[experimental] SnF2 (C2/c, 48 atoms per cell, diffraction): unit cell volume = 853 Å³
[experimental] C8H8BiCl3N4 (P-1, 48 atoms per cell, 100 K, diffraction): unit cell volume = 638 Å³
[experimental] GdPdAl (P-62m, Z = 3, 295 K, XRD): unit cell volume = 181 Å³
[experimental] GdHg (CsCl type, Pm-3m, 2 atoms per cell, 298 K): unit cell volume = 51 Å³
[experimental] Fe3B (body-centered tetragonal, Fe3P type, I-4, 32 atoms per cell): unit cell volume = 320 Å³
[experimental] VBiO4 (Pbcn, Z = 4, diffraction): unit cell volume = 324 Å³
[experimental] NbSe2 (layered hexagonal, P-6m2, 12 atoms per cell): unit cell volume = 260 Å³
[experimental] Co3O4 (spinel, Fd-3m, Z = 8): unit cell volume = 526 Å³
[experimental] LiVS2 (P-3m1, Z = 1): unit cell volume = 61 Å³
[experimental] B (tetragonal, P42/nnm, 50 atoms per cell, 50 atoms per cell): unit cell volume = 387 Å³
[experimental] Pt3Sn (L1_2, Pm-3m, Z = 1, 298 K): unit cell volume = 64 Å³
[experimental] Os (hcp, P63/mmc, 2 atoms per cell): unit cell volume = 28 Å³